Calculated properties

When trigonal ordered PbZnSe1.5Te0.5 (space group P3m1, no. 156) is calculated with PBEsol0, the calculated minimum direct band gap is 2.373 eV.

When tetragonal ScTaN2O (space group P4mm, no. 99) is calculated with BEEF-vdW, the calculated minimum direct band gap is 1.751 eV.

When triclinic C9H9NO2 (space group P-1, no. 2) is calculated with DD-RSH-CAM, the calculated minimum direct band gap is 5.677 eV.

When calcium ferrite-type strontium indate (under biaxial strain of -3% in the (010) plane, other dimensions fixed) is calculated with HSE06 hybrid DFT, the calculated minimum direct band gap is 3.865 eV. In experiments on unstrained SrIn2O4 (tunnel structure, Pnma), the band gap is 3.6 eV.

We ran HSE06+D3(BJ) on monoclinic C8H4Cl2N2 (space group C2/c, no. 15) (at 4 GPa) and found that its calculated minimum direct band gap is 3.264 eV.

We ran r2SCAN0 on trigonal ordered Cd0.375Zn0.625S0.625Se0.375 (space group P3m1, no. 156) (same cell size and shape as Mg3Zn5S5Se3) and found that its calculated minimum direct band gap is 3.301 eV.

We ran r2SCAN0 on orthorhombic Sr2CdBi2 intermetallic (space group Cmc2_1, no. 36) (same cell size and shape as Sr2MgBi2) and found that its calculated minimum direct band gap is 1.236 eV.

We ran HSE06 hybrid DFT on rhombohedral GeBi2Te4 (space group R-3m, no. 166) (-0.5% axial strain in the [0001] direction) and found that its calculated minimum direct band gap is 1.017 eV. When unstrained GeBi2Te4 (R-3m) is measured, the band gap is 0.2 eV.

When monoclinic yttrium niobium selenide (YNbSe4) (space group C2/c, no. 15) (biaxially strained by +1.5% in the (100) plane) is calculated with HSE06 hybrid DFT, the calculated minimum direct band gap is 0.860 eV.

We ran r2SCANh on C16H8N2 (space group P-1) (at 1.5 GPa) and found that its calculated minimum direct band gap is 2.066 eV.

We ran r2SCAN meta-GGA on Zn4SSe3 (space group Cm) (-0.5% biaxial strain in the (001) plane) and found that its calculated minimum direct band gap is 1.982 eV.

We ran LAK on monoclinic ordered RuGe0.5Si0.5 (space group P2_1, no. 4) and found that its calculated minimum direct band gap is 0.428 eV. Measurements on RuGe0.5Si0.5 (alloy, P213) find a band gap of 0.2 eV (electrical transport).